DFT results

According to r²SCAN+rVV10, triclinic C12H12N2O5 in P-1 has a calculated lowest direct bandgap of 2.79 eV.
At the r²SCAN+U level, monoclinic Li2Cu2(SO4)3 in C2/c shows an abs(CQ) for Cu of 122 MHz and a highest nuclear quadrupole resonance frequency of copper of 61.5 MHz.
According to r²SCAN+rVV10, triclinic C2H10ClFeN6O3S2 in P-1 has a ΔE_hull of 240 meV atom⁻¹, a cohesive energy of the solid of 3.95 eV per atom and a theoretical density of 1.85 g/cm3.
According to vdW-DF3-opt1, a neutral S vacancy (site 3 of 3) in Pb4SnS5 in C2/m (30-atom cell, from the pure elements) (remark: doubtful: it includes the strain energy of another functional's geometry) has a defect formation energy of 2.4 eV.
At the DFT-r2SCAN level, triclinic In5Ga2 in P-1 shows a bulk modulus B of 40 GPa.
In experiments on LiSrAs (Pnma), the volume is 23.13 Å³/atom (295 K, diffraction). At the DFT-r2SCAN level, orthorhombic LiSrAs in Pnma shows an atomic volume of 23 Å^3/atom.
At the r²SCAN+rVV10 level, orthorhombic LaY3Bi4 in Cmmm shows a dNN(Y–Bi) of 3.13 angstrom and a dNN(La–Bi) of 3.24 angstrom.
At the DFT-r2SCAN level, rhombohedral Ba2PtCu in R3m shows a λ of 0.35, a Σλ_ν/λ for the three lowest phonon branches (ν = 1–3) of 41 %, a superconducting critical temperature Tc of 0.00 K, an anisotropic superconducting transition temperature of 0.10 K, a phonon-enhanced Sommerfeld coefficient of 13 mJ/(K² mol of formula units) and a total DOS at the Fermi level (both spins) of 0.99 per eV per atom.
At the DFT-r2SCAN level, InOsO4 in Pnc2 shows a formation enthalpy of -1.4 eV per atom.
According to DFT-r2SCAN, monoclinic hafnium molybdate in C2/c (+3% axial strain along [100] at fixed cross-section) has a softest optical mode frequency at q = 0 (negative if unstable) of 67.98 cm-1.
At the r²SCAN+DMFT at 600 K with a fixed double counting level, Ca2NiCoN2 in P42/mcm (double counting: fixed, bands: r2scan, kelvin: 600) shows a magnetic-ion character at the poorer band edge in DMFT, set to 0 if gapless or if a wide band determines the gap of 0.00 %.
At the band alignment in G0W0 (on r²SCAN's bands) level, the (100) surface plane of monoclinic ordered Bi2Te1.5Se1.5 in Cm (remark: from the mean of two unlike faces) shows a surface ionization energy (G0W0) of 5.64 eV and a G0W0 electron affinity of the most stable surface of 5.07 eV.
At the DFT-r2SCAN level, ScPtAlSi in C2/m shows an absorption cross section per unit volume of a small sphere in water from 400 to 700 nm of 13 μm²/μm³ and an absorption cross section per unit volume of a small sphere in water from 700 to 1350 nm of 4.0 μm²/μm³.
At the r²SCAN+D3(BJ) level, orthorhombic SPF3 in Pnma shows a formation enthalpy of -0.8 eV per atom.
At the DFT-HSE06 level, orthorhombic Cd6MgZnS6Se2 in Fmm2 shows a formation enthalpy of -0.9 eV per atom.
According to r²SCAN+U+rVV10, monoclinic CoMn2O6 in C2/m (T = 600 K) has a median group speed of heat-carrying modes in the direction of best heat conduction of 4.5 km s⁻¹ and a median lifetime of phonons carrying heat along the best-conducting direction of 5.7 ps.
According to RPBE, the (10-11) surface plane of AlB2-type manganese diboride in P6/mmm has a RPBE adsorption energy of H of -0.27 eV.
According to DFT-r2SCAN, HfNbCAs in P63mc has a Hf 5d partial density of states at the Fermi level per eV per Hf atom of 0.18, a Nb 4d partial density of states at the Fermi level per eV per Nb atom of 0.36, a C 2p partial density of states at the Fermi level per eV per C atom of 0.034, an As 4s partial density of states at the Fermi level per eV per As atom of 0.008 and an As 4p partial density of states at the Fermi level per eV per As atom of 0.049.
In experiments on CuGaO2 (Pna21), a = 5.46, b = 6.61, c = 5.274 Å (293 K, synchrotron powder X-ray diffraction, on the paper's own axes). In experiments on CuGaO2 (R-3m), the density is 6.034 g/cm³ (X-ray). According to DFT-r2SCAN, beta-copper gallium oxide has an a-axis length of 5.351 angstrom, a cell parameter along the b axis of 6.493 angstrom, a unit cell dimension c of 5.443 angstrom, a theoretical density of 5.805 g/cm3, a mean NN distance of 1.884 angstrom and a shortest O–neighbor distance in the first coordination shell of 1.852 angstrom.
At the r²SCAN with HSE06 band edges level, an O substitutional on F in rhombohedral iridium trifluoride in R-3c shows a no. of unpaired e⁻ (charge 0) of 1 and a no. of unpaired e⁻ (charge -1) of 0.00.
At the DFT-PBEsol level, a neutral Al-on-Ti antisite in TiRhCuAl in F-43m (32-atom cell) shows a N(E) within ~0.4 eV of EF of 0.637 states/eV per atom.
At the DFT-r2SCAN level, BaRhCuSb2 in P4/nmm shows an unscreened Drude plasma energy of 4.32 eV, a minimum principal-axis bare plasma energy ħω_p,min of 2.91 eV, a ħω of the lowest plasmon of 12.51 eV, a localised surface plasmon Q factor (−ε1/ε2) for 633 nm light of 0.09, an αs (opaque sample) of 48 % and a luminous transmittance of a 10 nm thick film of 52 %.
At the SevenNet-l3i5 (machine-learned potential) level, rhombohedral In5Al2As4Sb3 in R3m shows a single-crystal elastic constant C44 of 15.98 GPa, a Poisson's ratio νH in the Hill approximation of 0.325, a HV (empirical estimate) of 2.756 GPa, an isotropic aggregate VP of 3.752 km s⁻¹, an isotropic aggregate VS of 1.911 km s⁻¹ and a θD from elastic constants of 203.7 K.
According to r²SCAN with HSE06 band edges, a Te vacancy in orthorhombic osmium ditelluride in Pnnm (remark: further charges may be stable) has a (0/-) level relative to the valence band maximum of 0.03 eV, a (0/-) level's depth below the conduction band minimum of 1.10 eV, a (-/2-) level relative to the valence band maximum of 0.96 eV and a (-/2-) level's depth below the conduction band minimum of 0.17 eV.
According to DFT-r2SCAN, hexagonal Nb3AlC2 in P63/mmc has a bulk modulus B of 213 GPa.
According to DFT-r2SCAN, orthorhombic Mg14GaSb in Amm2 has a DOS at the Fermi level (SOC included) of 0.33 per eV per atom.
According to an optimally tuned hybrid (PBE-based), tetragonal CaLa2Te4 in I-42d has a tuned fraction of short-range exact exchange of 29.9 % and a spatial spread of the Wannier orbital on which the hybrid functional is tuned of 3.50 Å².
At the HSE06+SOC level, holes in SrNbO2N in Ima2 shows a Seebeck coefficient at 900 K and a carrier concentration of 1e+18 cm⁻³ of 685 uV/K, a Seebeck coefficient at 900 K and a carrier concentration of 1e+19 cm⁻³ of 489 uV/K, a Seebeck coefficient at 900 K and a carrier concentration of 1e+20 cm⁻³ of 292 uV/K and a Seebeck coefficient at 900 K and a carrier concentration of 1e+21 cm⁻³ of 108 uV/K.
According to r²SCAN+rVV10, the (0001) surface plane of 4H(a)-tantalum diselenide (top layer Se, then Ta, Se, Se, Ta, Se, Se and Ta) has a mean surface energy γ of 0.19 J/m^2, an E_cleav of 24.1 meV/Å^2 and a mean direction-averaged surface stress (tensile positive) of 0.0 N/m.
At the DFT-r2SCAN level, trigonal CsBaSbF6 in P3 shows an electron mass m* in the basal (ab) plane of 3.0 m0 and an electron effective mass along the c axis of 0.95 m0.
According to TM, trigonal Ge2HgS2Te in P-3m1 has an atomic volume of 22 Å^3/atom.
According to DFT-r2SCAN, orthorhombic Mn5Fe3 in Cmmm has an atomic volume of 13 Å^3/atom.